Calculated properties

Formula & Space group & System & expt. & Method & Remark & Calculated band gap [eV] \\
\hline
red lead (Pb3O4) & - & - & band gap 2.14 eV (red lead) & r2SCAN & - & 1.53 \\
cubic potassium hexafluorosilicate & Fm-3m, cubic & - & optical gap 9.6 eV (powder, 7.3 K, exciton peak in synchrotron VUV luminescence excitation spectrum) & HSE06 & - & 10.14 \\
aluminum nitride (AlN) & P6_3/mmc, hexagonal & +1.5% uniaxial strain along [11-20] & unstrained AlN (wurtzite, P63mc): band gap 6.1 eV (0 K) & PBEsol+D3 & - & 4.66 \\
cubic barium stannate & - & - & band gap 3.0 eV & PBE+D3(BJ)+SOC & doubtful: the gap is so narrow that the bands may be crossed or inverted & 0.13 \\
Cs2MnCl6 (cesium manganese chloride) & Fm-3m, cubic & - & - & r²SCAN+rVV10 & - & 1.55 \\
Cu2MgSnS4 & I-42m & - & band gap 1.6 eV & HSE06 & - & 1.48 \\
KBiTi2O6 (potassium bismuth titanium oxide) & Pmma, orthorhombic & - & K0.5Bi0.5TiO3 (alloy, P4mm): optical gap 3.01 eV (ceramic, direct, UV-visible) & r2SCAN & - & 3.12 \\
KFeTe2 (potassium iron telluride) & C2/m, monoclinic & - & - & r2SCAN & - & 0.78 \\
LuScW2N6 (lutetium scandium tungsten nitride) & C2/c, monoclinic & - & - & HSE06 & - & 3.11 \\
LiI & Cmcm & - & LiI (NaCl structure, Fm-3m): band gap 6.1 eV & r2SCAN & - & 4.73 \\
zincblende cadmium telluride & F-43m, cubic & - & band gap 1.44 eV (cubic, direct) & HSEsol & - & 1.51 \\
lutetium oxyfluoride (LuOF) & Pnma, orthorhombic & - & - & HSE06 & - & 7.22 \\
RbF & I41md & - & RbF (Fm-3m): band gap 10.4 eV & HSE06 & - & 7.65 \\
NaLiTe (sodium lithium telluride) & Pnma, orthorhombic & - & - & r2SCAN & - & 3.09 \\
LuZrPd2 intermetallic & Fm-3m, cubic & - & - & r2SCAN & - & 0.00 \\
Ag3Rh & P-6m2 & - & - & PBE & - & 0.00 \\
B1 K3 P2 & P4_2/mnm, tetragonal & - & - & HSE06 & - & 2.44 \\
B1 Ca1 N1 Ni1 & P4/nmm, tetragonal & on the lattice of LaNiBN & - & r2SCAN & doubtful: the k-points may have missed a band edge, or a crossing of bands & 0.15 \\
ordered SrSe0.75S0.25 & R-3m, rhombohedral & - & - & HSE06 & - & 3.09 \\
AsBrCl4 & P-43m & - & - & HSE06 & - & 1.58 \\
WTe2 & Pnma & - & WTe2 (1T'): band gap 0.06 eV (monolayer, film, epitaxial, approximate, spin-orbit gap, STS and ARPES) & PBE & - & 0.00 \\
NaYTl2 intermetallic & Fm-3m, cubic & - & - & r2SCAN & - & 0.00 \\
ordered Zr1.5Ti0.5Sb & P-4m2, tetragonal & - & - & r2SCAN & - & 0.00 \\
yttrium oxyfluoride (YOF) & R-3m, rhombohedral & no spin & - & HSE06+D3 & - & 6.69 \\